DFT results

Li₅CrCl₈ (Cmmm, #65) by r²SCAN+U -> mean phonon frequency ⟨ω⟩ for Li atoms 244 1/cm, mean phonon frequency ⟨ω⟩ for Cr atoms 248 1/cm, mean phonon frequency ⟨ω⟩ for Cl atoms 170 1/cm
zinc-blende BN, Ca interstitial migration, q = +2 by HSE06 hybrid DFT (remark: In r2SCAN a form with the displaced host atom further from the guest, or the host further rearranged, lies up to 0.3 eV below the lowest compact form; this method missed its lab check) -> 3D migration barrier 2.26 eV
Hf₆MnZn₅ (Immm, #71) by r2SCAN meta-GGA -> lightness in the CIE L*a*b* color space 79, a* coordinate in CIELAB color space -1, color parameter b* 2, C* 2
In₆WO₁₂ (R3̄, #148) by r2SCAN meta-GGA -> mean Bader basin volume V_Bader of In 11.8 Å3, mean Bader basin volume V_Bader of W 8.7 Å3, mean Bader basin volume V_Bader of O 12.9 Å3
Pb₃Te₂Cl₂ (C2/m, #12) by r²SCAN+rVV10 -> occupied Te 5p band centre relative to the VBM -1.78 eV, Cl 3p orbital occupancy per atom 5.5, occupied Cl 3p band centre relative to the VBM -3.51 eV
RbAgGa₂Br₈ (P3̄, #147) by r²SCAN+rVV10 shifted to the HSE06 gap -> ordinary refractive index at 589 nm 1.93, nc(589 nm) 1.92
pyrochlore Y2Hf2O7 (Fd-3m) by r2SCAN meta-GGA -> distance between the nearest hafnium and oxygen atoms 2.07 Å, distance between the nearest yttrium and oxygen atoms 2.26 Å
a-Co–Y–Fe–B (45 at.% Co, 18 at.% Y, 10 at.% Fe and 27 at.% B) by r2SCAN meta-GGA (remark: a learned potential made the glass) -> density ρ 6.700 g/cc, formation energy per atom -0.119 eV atom⁻¹
HgFeVO₄ (F4̄3m, #216) by r²SCAN+U -> shear modulus μ 16 GPa, Young's modulus of elasticity 47 GPa
La2Ni3RhGa4 (P-4m2) by r2SCAN meta-GGA -> La 5d orbital occupancy per atom 2.2, La 5d-band center vs. EF (occupied states) -2.65 eV, La 4f orbital occupancy per atom 0.2, La 4f-band center vs. EF (occupied states) -1.70 eV, Ni 3d orbital occupancy per atom 8.9, Ni 3d-band center vs. EF (occupied states) -1.85 eV
Ga₂Al₄P₅As (Cm, #8) by DFT-LDA -> theoretical direct gap Eg,dir 1.587 eV
1T-GeI₂ by optB88-vdW -> theoretical E_gap 1.9 eV; vs experiment: band gap = 2.59 eV (optical measurement)